Simulation summary

## ZnInGaO4 (space group R3m, no. 160), La substituting for Ga
r2SCAN with HSE06 band edges results
transition level above valence band (+1/0): 0.43 eV
transition level below conduction band (+1/0): 2.58 eV

## AgRuO3 (space group R-3c, no. 167)
DFT (r2SCAN) results
mean electron effective mass: 4.00 electron masses

## MnCdS2 (space group P-4m2, no. 115)
hybrid DFT (HSE06) results
remark: not the ground state; doubtful: it includes the strain energy of another functional's geometry
formation energy: -0.74 eV per atom

## Sr3Ag2Ga4 (space group C2/m, no. 12)
DFT (r2SCAN) results
colour CIELAB (L*): 83
colour CIELAB (a*): -2
colour CIELAB (b*): 13
colour CIELAB (C*): 13

## HfTi3C2N2 (space group I4/mmm, no. 139)
rev-vdW-DF2 results
formation energy: -1.45 eV per atom

## MnPSe3 (space group R-3, no. 148)
hybrid DFT (HSE06) results
calculated least direct gap: 2.44 eV
observed: optical gap 2.27 eV (at an unstated temperature, by optical absorption)

## CuHgSCl (space group Pmma)
r2SCAN+rVV10 results
energy above hull: 16 meV/atom
cohesive energy: 2.81 eV/atom
density: 6.23 g/cm³
formation energy with spin-orbit coupling: -0.500 eV/atom
observed: CuHgSCl (orthorhombic): density 6.16 g/cm³ (295 K, calculated from X-ray cell)

## La2Cu3Si (space group Fmmm, no. 69)
DFT (r2SCAN) results
elastic constant (C44): 25.8 GPa
elastic constant (C55): 22.7 GPa
elastic constant (C66): 21.0 GPa

## CsSnAs (space group C2/m, no. 12)
r2SCAN+rVV10 results
mean Bader basin volume (Cs): 36.3 Å³
mean Bader basin volume (Sn): 29.8 Å³
mean Bader basin volume (As): 35.5 Å³

## Ag2SbSeS2 (space group Cmc21)
r2SCAN+rVV10 results
remark: has imaginary modes; without LO-TO splitting
highest zone-center phonon frequency: 317 cm⁻¹

## monolayer InSe on WSi2(110)
r2SCAN+rVV10 with HSE06 band edges results
remark: the sheet didn't stay whole; this method failed a lab check: a barrier's change between two contacts, against spectra
electron barrier: 0.477 eV
hole barrier: 1.935 eV

## La2CoGa (space group P21/m)
DFT (r2SCAN) results
states at the Fermi level: 0.89 per eV per atom

## C4H2N2O4 (space group P2_1/c, no. 14), at 6 GPa
SevenNet-0+D3(BJ) (machine-learned potential) results
volume: 8.4 Å³ per atom
observed: C4H2N2O4 (P21/c) at ambient pressure: volume 10.12 Å³/atom (293 K, diffraction)

## CaPtInSn (space group Cmc2_1, no. 36)
DFT (r2SCAN) results
states at the Fermi level: 0.29 per eV per atom

## Sr2Pd4Ga3Sb (space group P-4m2)
DFT (r2SCAN) results
absorption of a small sphere in water (400 to 700 nm): 33 μm²/μm³
absorption of a small sphere in water (700 to 1350 nm): 4.0 μm²/μm³

## TaV3Co4Ge4 (space group P-1, no. 2)
HSE12 results
remark: doubtful: it includes the strain energy of another functional's geometry
energy relative to the Pm order: 3.259 meV/atom